At the DFT (r2SCAN) level, Re20Zn3Al7 [P4/mmm] shows an atomic volume of 14 Å³ per atom.
According to r²SCAN+rVV10, Sb3Se4 [C2/m] has a L* (CIELAB colour) of 83, a colour parameter a* of -1, a CIE b* of -3 and a C* value in CIELAB color space of 3.
At the r²SCAN+rVV10 level, CuDy2RbSe4 [Cmcm] (remark: 4f levels left out) shows a pressure derivative of the band gap of -40.3 meV/GPa, a calculated band gap volume deformation potential of 2.13 eV, a calculated dE_g^dir/d ln V of 1.41 eV and a K of 52.9 GPa.
According to DFT (r2SCAN), ScNa2PS4 [P2/m] has an electron band mass of 0.30 m0.
According to r²SCAN+rVV10, the cubic FeNi3(100)/cubic SrO(100) interface (remark: this method failed a lab check: work of separation) has a work of separation of 1.58 J m⁻².
According to r²SCAN+rVV10, VSe2 [P-6m2] has a mass per unit volume of 5.63 g/cc, a formation energy ΔEcp relative to the most competing phases of 6 meV/atom and a cohesive energy of 4.30 eV per atom.
According to DFT (r2SCAN), Sr3BaO4 [Cmmm] (at 300 K) has a lattice thermal conductivity along the a axis within a single 100 nm grain of 2.7 W m⁻¹ K⁻¹, a single-grain lattice thermal conductivity κl (b axis, 100 nm grain) of 2.5 W m⁻¹ K⁻¹ and a c-axis lattice thermal conductivity of a single 100 nm grain of 3.1 W m⁻¹ K⁻¹.
According to DFT-PBEsol, InAgAuY [F-43m] has an elastic constant C44 of 45.39 GPa, a Drude plasma energy ħω_p averaged over directions of 5.205 eV, a (ρλ)_avg over directions of 14.40 10⁻¹⁶ Ω m², a polycrystalline Poisson's ratio ν (Hill average) of 0.371, a polycrystalline longitudinal sound velocity of 3.619 km/s and a vt (polycrystal) of 1.636 km/s.
At the DFT (r2SCAN) level, Ga3RhSr [I4mm] shows a stiffness coefficient c11 of 112 GPa, a stiffness coefficient c12 of 33.8 GPa, a stiffness coefficient c13 of 64.1 GPa, a stiffness coefficient c33 of 124 GPa, a stiffness coefficient c44 of 33.9 GPa and a stiffness coefficient c66 of 20.9 GPa.
At the DFT (r2SCAN) level, disodium ditungstate [Cmce] shows an atomic volume of 14 Å³ per atom. Experiment gives Na2W2O7 (Cmce) a volume of 14.36 Å³/atom (diffraction).
According to hybrid DFT (HSE06), MoNpLi2O6 [R3] has a calculated VBM–CBM gap of 2.4 eV.
At the r²SCAN+U level, InNiBi2O6 [Pc] shows a bulk modulus divided by modulus of rigidity of 2.30, a longitudinal sound velocity of 4.90 km/s, a transverse sound velocity of 2.57 km/s, an average sound speed v_avg of 2.88 km/s, a θD of 366 K and a κ_min of 1.0 W m⁻¹ K⁻¹.
According to hybrid DFT (HSE06), Hf_In-V_O in bixbyite diindium trioxide [Ia-3] has a defect magnetic moment μ in the q = +3 state of 0 Bohr magnetons, a defect magnetic moment μ in the q = +2 state of 1 Bohr magnetons and a defect magnetic moment μ in the q = +1 state of 0 Bohr magnetons.
At the DFT (r2SCAN) level, PdRh6Fe2 [C2/m] shows a Fe-site Vzz of -1.19 ×10²¹ V/m², an EFG asymmetry parameter η at the Fe site of 0.45, a Pd-site Vzz of -1.14 ×10²¹ V/m², an EFG asymmetry parameter η at the Pd site of 0.20, a magnitude of the Pd quadrupole coupling constant of 18.2 MHz and a Pd NQR frequency ν_NQR (highest line) of 5.42 MHz.
At the DFT (r2SCAN) level, Ta3VGe2C2 [P3m1] shows a ρλ along the worst axis of 17.5 ×10⁻¹⁶ Ω m².
According to DFT (r2SCAN), CaB4 [P4/mbm] has a formation energy per atom of -0.5 eV per atom.
According to hybrid DFT (HSE06), interstitial C in amorphous HfSiO4 (mean over sites) (remark: this method missed its lab check; a learned potential made the glass) has a vertical level position in the gap measured from EV, charge change +3 to +2 of 4.31 eV, a vertical defect level below Ec, charge state +3 to +2 of 1.60 eV, a vertical level position in the gap measured from EV, charge change +1 to +2 of 0.68 eV, a vertical defect level below Ec, charge state +1 to +2 of 5.26 eV, a vertical level position in the gap measured from EV, charge change +1 to 0 of 4.46 eV and a vertical defect level below Ec, charge state +1 to 0 of 1.49 eV.
According to r²SCAN+rVV10, KGe2SbBr8 [P-1] has a hull distance of 58 meV/atom, a cohesive energy of 2.76 eV per atom, a mass per unit volume of 3.91 g/cc and a formation energy per atom including spin-orbit coupling of -0.784 eV per atom.
At the G₀W₀@r²SCAN+U level, divanadium trioxide [C2/c] (start: r²SCAN+U) shows a bandgap from one-shot GW on top of r2SCAN+U of 1.14 eV, a G0W0/r2SCAN+U lowest spin-allowed direct bandgap of 1.24 eV, a conduction-band-edge exchange splitting Δex (G₀W₀/r²SCAN+U) of 0.00 eV and a valence band edge spin splitting (G0W0 on r2SCAN+U) of 0.00 eV. Experiment gives V2O3 (C2/c) an optical gap of 0.66 eV (monoclinic, low-temperature insulating phase).
According to DFT-PBEsol, the (001) surface of NiSbS [P213] (11.7 Å film) has a work function φ of 4.7 eV.
According to DFT (r2SCAN), Ca2RhPt2 [Immm] has a DOS at the Fermi level of 0.33 per eV per atom.
At the DFT (r2SCAN) level, amorphous Al66Ca20Si14 oxynitride with 17% N (remark: a learned potential made the glass) shows a zero-frequency dielectric constant of 9.068.
At the DD-RSH-CAM with spin-orbit coupling level, Y3BiO6 [P-1] shows a calculated smallest vertical gap relative to the band gap Eg, both from DD-RSH-CAM of 0.00 eV.
According to DFT (r2SCAN), YSrF5 [C2/m] has an atomic volume of 20 Å³ per atom.